At the r2SCAN+U level, monoclinic TaMnCa2O6 (space group P21/c) shows a calculated band-gap energy of 0.5 eV. In the lab, Ca2V2O7 (P-1) shows a band gap of 2.67 eV (powder, UV-visible absorption edge). According to hybrid DFT (HSE06), triclinic calcium pyrovanadate (space group P-1) has a calculated band-gap energy of 4.7 eV. Measurements on unstrained TeO2 (amorphous) find an optical gap of 3.79 eV (UV optical absorption). According to HISS, TeO2 (space group C2) (+1.5% biaxial strain in the (100) plane) has a calculated band-gap energy of 4.9 eV. According to DFT (r2SCAN), orthorhombic divanadium phosphide (space group Pnma) has a calculated band-gap energy of 0.0 eV. At the DD-RSH-CAM with spin-orbit coupling level, hexagonal SrNaP (space group P-62m) shows a calculated band-gap energy of 2.3 eV. At the DFT (r2SCAN) level, K2MgGe (space group Cmcm) shows a calculated band-gap energy of 0.2 eV. According to hybrid DFT (HSE06), monoclinic VAgSrTe3 (space group P21/m) has a calculated band-gap energy of 0.5 eV. At the hybrid DFT (HSE06) level, triclinic RuAgH2Cl8 (space group P-1) shows a calculated band-gap energy of 0.8 eV. According to DFT (r2SCAN), InAl2N3 (space group Imm2) (+1% biaxial strain in the (010) plane, other dimensions held) has a calculated band-gap energy of 2.1 eV. At the hybrid DFT (HSE06) level, triclinic AlGaBP3 (space group P1) shows a calculated band-gap energy of 1.6 eV. Experimentally, C18H12 (C2/c) at ambient pressure has an optical gap of 3.3 eV (20 K, transmission EELS). At the r2SCAN+D3(BJ) level, chrysene (C18H12) (at 2 GPa) shows a calculated band-gap energy of 2.3 eV. According to hybrid DFT (HSE06), tetragonal ordered PtSe0.5S0.5 (space group P-4m2) has a calculated band-gap energy of 1.4 eV.